First-principles data

crystal  space group  system  method  remark  result  expt.
ilmenite-type TlSbO3  R-3  -  r2SCAN and r2SCAN+rVV10  -  low-frequency dielectric constant 10.6  -
NaCuTiS3  Pnma  Cu vacancy  r2SCAN with HSE06 band edges  further charges may be stable  ε(0/−1) − Ev 0.34 eV; Ec − ε(0/−1) 0.62 eV  -
K2TbErTe4  P2/m  -  r2SCAN+rVV10  4f levels left out  E above hull 0.0 meV atom⁻¹; ρ 5.48 g/cm3; ΔHf (incl. SOC) -1.636 eV atom⁻¹  -
chalcopyrite CdSnAs2  -  -  DFT-HSE06  doubtful  calculated widest gap in the density of states around EF 0.328 eV; calculated highest occupied to lowest unoccupied eigenvalue gap 0.328 eV  band gap = 0.22 eV (polycrystal, 98% dense, thermal activation of high-temperature resistivity)
Sc2GeSe4  Fd-3m  -  r2SCAN+rVV10  -  electron DOS effective mass 1.2 m0; conduction-band effective DOS at room temperature 3.3e+19 cm⁻³; gap to the next-higher conduction band 0.00 eV; effective mass of a hole (m*h) 0.50 m0; mh* (DOS) 3.3 m0; effective density of states in the valence band at room temperature 1.5e+20 cm⁻³  -
Li2Pb  Cmcm  -  MACE-MPA-0 (machine-learned potential)  -  lowest zone-center optical phonon frequency (negative if imaginary) 31.85 cm⁻¹  -
Sc2MgAl  Fm-3m  -  DFT-r2SCAN  -  electronic density of states at the Fermi level N(EF) 0.61 per eV per atom  -
TaV2 Laves phase  Fd-3m  -  PBEsol+DMFT  -  largest long-lived d-shell local moment in the paramagnetic state 0.208 μ_B; largest equal-time local magnetic moment of any d shell 1.858 μ_B; QP mass enhancement 1.155  -
CaSnN2  R-3m  600 K  DFT-r2SCAN  -  50% thermal conductivity accumulation frequency at 100 nm grain size 133 cm⁻¹; 90% thermal conductivity accumulation frequency at 100 nm grain size 292 cm⁻¹  -
DyMoO4F  P21/c  -  DFT-r2SCAN  -  principal EFG component Vzz at the Mo site 5.66 ×10²¹ V/m²; ηQ(Mo) 0.76; Mo NQCC (absolute value) 3.01 MHz; highest Mo NQR frequency 0.829 MHz; principal EFG component Vzz at the F site -2.69 ×10²¹ V/m²; ηQ(F) 0.74  -
Cs5Am2S4AtCl8  Immm  -  r2SCAN+rVV10  -  E above hull 38 meV atom⁻¹; ρ 4.34 g/cm3; ΔHf (incl. SOC) -1.916 eV atom⁻¹  -
Ca4Au2S  P21/m  -  DFT-r2SCAN  -  density of electronic states g(E) within roughly 0.4 eV on either side of the Fermi level 0.496 states/eV per atom  -
TiSi(110) on TiCoSb(110)  -  -  r2SCAN+rVV10  -  shortest interfacial contact distance 2.22 Å; interfacial dipole energy 0.07 eV  -
Zr2Ga3Al3  Pmmm  -  DFT-r2SCAN  -  reflectivity for light of wavelength 450 nm 52 %; reflectivity for light of wavelength 550 nm 47 %; reflectivity for light of wavelength 633 nm 52 %; reflectivity for light of wavelength 650 nm 53 %  -
Y2O2(SeO4)  I41/acd  -  DFT-r2SCAN  -  mean atomic volume 12.6 Å3/atom  -
BaAgBiS3  P21/m  -  r2SCAN+rVV10  -  rate of change of the band gap with pressure 38.8 meV/GPa; calculated volumetric deformation potential of the energy gap -1.80 eV; calculated derivative of the smallest direct gap with respect to ln V -2.19 eV; incompressibility K 46.3 GPa  -
InAl3Sb4  P-43m  Be at the Al position  a hydrogen-like model (on r2SCAN+rVV10's band mass)  a hydrogen-like estimate  energy separation between the deepest defect level and the nearest band edge 0.05 eV; dopant acceptor ionisation energy from the valence-band edge 0.05 eV  -
Cd3Be3Se4Te2  P3m1  -  DFT-r2SCAN  -  unit-cell edge length a 4.082 Å; c-axis length 20.52 Å; ρ 5.244 g/cm3; mean nearest-neighbour distance 2.410 Å  -
MgMnSnF6  P312  -  r2SCAN+U  -  magnetization M 0.56 μB per atom  -
Pd3InAs3  Cm  -  r2SCAN+rVV10  -  mean atomic volume 18.1 Å3/atom  -
Mg2TaN3  Cmc21  -  DFT-HSE06  -  calculated direct gap Eg,dir 4.333 eV  -
largely disordered Zr3Ni/a-Al2O3 gate stack, with 7 O/nm² at the interface  -  -  r2SCAN with HSE06 band edges  a learned potential made the glass; doubtful  p-type barrier height 4.855 eV  -
Ga2AlN2P  Imm2  (100) surface, 10.2 Å film  DFT-HSE06  -  surface formation energy 0.96 J m⁻²  -
Ir3AuZn4  I4/mmm  -  DFT-r2SCAN  -  mean atoms-in-molecules (AIM) charge on Ir -0.67 e; mean atoms-in-molecules (AIM) charge on Au -0.49 e; mean atoms-in-molecules (AIM) charge on Zn 0.62 e  -